Calculated properties

Task: estimate the r2SCAN result for LiCaAs (space group Pnma) (at 600 K).
Answer: size of cubic forces relative to harmonic forces in per cent for classical thermal motion 25, four-phonon percentage of the total scattering rate of heat-carrying phonons 18 and percentage contribution of tunneling to thermal conductivity 9

Task: estimate the r2SCAN result for Ir<sub>5</sub>Mg<sub>2</sub>GeB<sub>2</sub> (space group P4/mbm, tetragonal).
Answer: imaginary part of the interband dielectric function at 0.5 eV 42, imaginary part of the interband dielectric function at 0.75 eV 36, imaginary part of the interband dielectric function at 1 eV 18, imaginary part of the interband dielectric function at 1.25 eV 15, imaginary part of the interband dielectric function at 1.5 eV 15 and imaginary part of the interband dielectric function at 2 eV 15

Task: estimate the HSE06 result for BiScSbO6 (space group P-31c).
Answer: calculated energy gap 0.00 eV

Q: What does r2SCAN+rVV10 give for CdTe (space group P42/mnm)?
A: The energy separation ΔE to the next valence band is 0.00 eV.

Q: What does r2SCAN with HSE06 band edges give for Tm on Ag's site in Ag2Zr(SeO3)2F2 (space group Cmce) (site 8d at 0.22 0 0, in equilibrium with the phases into which the crystal would decompose) (remark: further charges may be stable)?
A: The formation energy E<sub>f</sub> of the defect with charge +2 for a Fermi level at the top of the valence band is -0.64 eV, the formation energy E<sub>f</sub> of the defect with charge +1 for a Fermi level at the top of the valence band is 1.90 eV and the formation energy E<sub>f</sub> of the defect with charge 0 for a Fermi level at the top of the valence band is 3.91 eV.

Q: What does r2SCAN and r2SCAN+rVV10 give for AlInZnSe<sub>4</sub> (space group I-4, tetragonal)?
A: The clamped-ion dielectric permittivity ε(∞) is 6.34, the lattice contribution to the permittivity ε<sub>latt</sub> is 2.96, the refractive index (RI) is 2.52, the birefringence δ is 0.010, the reflectance in the transparent region below the gap is 0.186 and the electronic part of the polarisability (α<sub>el</sub>) is 26.9 Å³ per formula unit.

Task: estimate the r2SCAN+rVV10 result for Ca5As2 (space group P-1).
Answer: interstitial electron count per f.u. 0.98

Q: What does PET-MAD-S 1.6 (machine-learned potential) give for Sc2InN (space group P63/mmc)?
A: The shear modulus (VRH average) is 75.56 GPa, the VRH-averaged elastic modulus E is 176.7 GPa, the second-order elastic constant C<sub>11</sub> is 196.7 GPa, the second-order elastic constant C<sub>12</sub> is 38.97 GPa, the second-order elastic constant C<sub>13</sub> is 33.88 GPa and the second-order elastic constant C<sub>33</sub> is 193.5 GPa.

Task: estimate the PET-MAD-S 1.6 (machine-learned potential) result for TaSi3C2Ge2 (space group P-4m2).
Answer: shear modulus (VRH average) 44.05 GPa, VRH-averaged elastic modulus E 120.2 GPa, second-order elastic constant C<sub>11</sub> 257.1 GPa, second-order elastic constant C<sub>12</sub> 49.26 GPa, second-order elastic constant C<sub>13</sub> 93.11 GPa and second-order elastic constant C<sub>33</sub> 381.4 GPa

Task: estimate the HISS result for a (0 1 0)-oriented Ag<sub>5</sub>PdBa<sub>6</sub> surface (space group Cmmm, orthorhombic) (16.7 Å film) (remark: doubtful: it includes the strain energy of another functional's geometry).
Answer: γ<sub>surf</sub> 0.40 J m-2

Task: estimate the r2SCAN+rVV10 result for RbC<sub>2</sub>N<sub>2</sub>I<sub>3</sub> (space group Pmmn, orthorhombic).
Answer: Pugh ratio (K/G) 2.40, v<sub>l</sub> 2.17 km/s, transverse wave speed c<sub>T</sub> 1.13 km/s, v<sub>m</sub> 1.26 km/s, Debye temp. 122 K and theoretical minimum κ<sub>L</sub> 0.26 W/mK

Task: estimate the r2SCAN+rVV10 result for rhombohedral MoS<sub>2</sub>(0001) with a MoSe<sub>2</sub>(0001) overlayer.
Answer: work of interfacial separation 0.37 J m-2, minimum atom–atom distance between film and substrate 3.66 Å and interfacial dipole -0.10 eV

Q: What does r2SCAN+rVV10 give for C<sub>18</sub>H<sub>20</sub>B<sub>2</sub>F<sub>6</sub>MnN<sub>12</sub>Sb (space group P-1, triclinic)?
A: The avg. Bader charge (Mn) is 1.63 e, the avg. Bader charge (Sb) is 3.39 e, the avg. Bader charge (B) is 2.19 e, the avg. Bader charge (C) is 0.30 e, the avg. Bader charge (N) is -0.94 e and the avg. Bader charge (H) is 0.04 e.

Task: estimate the r2SCAN with HSE06 band edges result for P vacancy in BaGe2P2 (space group P42mc) (in the growth that favours it most).
Answer: defect formation energy at mid-gap 1.34 eV

Task: estimate the r2SCAN+SOC result for a N-on-C substitution (site 2 of 2) in β-Nb<sub>2</sub>C (space group P-31m, trigonal) (1 in 9).
Answer: substitution energy E<sub>sub</sub> -1.45 eV

Q: What does HSE06 give for galaxite (Al<sub>2</sub>MnO<sub>4</sub>)?
A: The E<sub>f</sub> is -2.84 eV per atom.
When it is measured, the formation enthalpy is -2104.6 kJ/mol (298 K).

Q: What does HSE06 give for a (1 0 0)-oriented VHoO<sub>4</sub> surface (space group I4<sub>1</sub>/amd, tetragonal) (terminated by O over HoVO<sub>2</sub>, from the bulk band edges) (remark: 4f levels left out)?
A: The surface electron affinity is 4.27 eV.

Q: What does PBEsol give for TaTiBa<sub>2</sub>O<sub>6</sub> (space group Fm-3m, cubic)?
A: The mass per unit volume is 7.63 g cm⁻³, the formation energy ΔE<sub>cp</sub> relative to the most competing phases is -7 meV/atom and the N(E<sub>F</sub>) is 0.22 per eV per atom.

Q: What does r2SCAN give for RhRuLaSi<sub>2</sub> (space group I-4m2, tetragonal)?
A: The volume per atom is 17.7 Å³ per atom.

Task: estimate the derived from r2SCAN and from diffusion Monte Carlo on cohesion (with LDA's fixed nodes) result for forsterite (Mg<sub>2</sub>SiO<sub>4</sub>) (space group Pnma, orthorhombic).
Answer: cohesive energy per unit volume from diffusion Monte Carlo 0.562 eV/Å³

Task: estimate the r2SCAN with HSE06 band edges result for an Al-on-Sn substitution in SnK<sub>4</sub>O<sub>4</sub> (space group P-1, triclinic).
Answer: E<sub>ZPL</sub> (electron capture, initial charge 0) 1.36 eV, relaxation energy for electron capture in charge state 0 1.02 eV, average vibrational quantum for electron capture by a centre of charge 0 53 meV, lower bound on the Huang–Rhys factor S for electron capture in charge state 0 19.5 and classical barrier for nonradiative electron capture in the 0 charge state 0.03 eV

Task: estimate the r2SCAN+U result for SrZn2MnF8 (space group I-4).
Answer: zz component of the Sr electric-field-gradient tensor in its principal axis system -2.14 ×10²¹ V/m², (V<sub>xx</sub> − V<sub>yy</sub>)/V<sub>zz</sub> at the Sr site 0.00, magnitude of the Sr quadrupole coupling constant 15.8 MHz, highest Sr NQR frequency 2.63 MHz, zz component of the Mn electric-field-gradient tensor in its principal axis system 0.051 ×10²¹ V/m² and (V<sub>xx</sub> − V<sub>yy</sub>)/V<sub>zz</sub> at the Mn site 0.00

Task: estimate the LDA result for trigonal Cs<sub>3</sub>Sb<sub>2</sub>Cl<sub>9</sub> (space group P321, trigonal).
Answer: volume per atom 29.6 Å³ per atom
Experiment gives it a volume of 33.68 Å³/atom (diffraction).

Q: What does r2SCAN give for face-centered cubic Ir?
A: The PDOS(E<sub>F</sub>) of iridium 5d orbitals per eV per atom of Ir is 0.83.